Simulation summary

MoBa3N3 (P6_3/m); Boltzmann equation in the hybrid HSE06; share of the lattice thermal conductivity that is tunnelling between modes at 300 K by the Boltzmann equation in HSE06: 6.34 %; mean width of the phonons, as a share of their frequency, at 300 K by the Boltzmann equation in HSE06: 4.03 %
Sc2GeTe4 (C2/m); Boltzmann equation in the hybrid HSE06; share of the lattice thermal conductivity that is tunnelling between modes at 300 K by the Boltzmann equation in HSE06: 21.73 %; ratio of the best direction's lattice thermal conductivity to the worst's at 300 K by the Boltzmann equation in HSE06: 1.33; lattice thermal conductivity in its worst direction at 300 K by the Boltzmann equation in HSE06: 0.79 W/(m K); mean width of the phonons, as a share of their frequency, at 300 K by the Boltzmann equation in HSE06: 6.48 %; mean lattice thermal conductivity in HSE06 at 300 K: 0.895 W/(m K)
Zn3CdSe4 (P-43m); Boltzmann equation in the hybrid HSE06; share of the lattice thermal conductivity that is tunnelling between modes at 300 K by the Boltzmann equation in HSE06: 2.00 %; ratio of the best direction's lattice thermal conductivity to the worst's at 300 K by the Boltzmann equation in HSE06: 1.00; lattice thermal conductivity in its worst direction at 300 K by the Boltzmann equation in HSE06: 8.83 W/(m K); mean width of the phonons, as a share of their frequency, at 300 K by the Boltzmann equation in HSE06: 1.20 %; mean lattice thermal conductivity in HSE06 at 300 K: 8.8 W/(m K)
HfNF (P21/c); Boltzmann equation in the hybrid HSE06; share of the lattice thermal conductivity that is tunnelling between modes at 300 K by the Boltzmann equation in HSE06: 10.52 %; ratio of the best direction's lattice thermal conductivity to the worst's at 300 K by the Boltzmann equation in HSE06: 2.63; lattice thermal conductivity in its worst direction at 300 K by the Boltzmann equation in HSE06: 2.42 W/(m K); mean width of the phonons, as a share of their frequency, at 300 K by the Boltzmann equation in HSE06: 3.44 %; mean lattice thermal conductivity in HSE06 at 300 K: 4.62 W/(m K)
zinc blende ZnS (F-43m); Boltzmann equation in the hybrid HSE06; share of the lattice thermal conductivity that is tunnelling between modes at 300 K by the Boltzmann equation in HSE06: 1.00 %; ratio of the best direction's lattice thermal conductivity to the worst's at 300 K by the Boltzmann equation in HSE06: 1.00; lattice thermal conductivity in HSE06 at 300 K in the worst direction: 35.4 W/(m K); mean width of the phonons, as a share of their frequency, at 300 K by the Boltzmann equation in HSE06: 1.90 %; mean lattice thermal conductivity at 300 K by the Boltzmann equation in HSE06: 35.36 W/(m K) [experiment: thermal conductivity = 27 W/(m K) (300 K)]
Cu3Ba2O5 (Cmmm); Boltzmann equation in the hybrid HSE06; share of the lattice thermal conductivity that is tunnelling between modes at 300 K by the Boltzmann equation in HSE06: 8.40 %; mean width of the phonons, as a share of their frequency, in HSE06 at 300 K: 2.7 %
VMg2N3 (Cmc2_1); Boltzmann equation in the hybrid HSE06; share of the lattice thermal conductivity that is tunnelling between modes at 300 K by the Boltzmann equation in HSE06: 1.03 %; ratio of the best direction's lattice thermal conductivity to the worst's at 300 K by the Boltzmann equation in HSE06: 1.23; lattice thermal conductivity in its worst direction at 300 K by the Boltzmann equation in HSE06: 29.67 W/(m K); mean width of the phonons, as a share of their frequency, at 300 K by the Boltzmann equation in HSE06: 0.78 %; mean lattice thermal conductivity in HSE06 at 300 K: 33.9 W/(m K)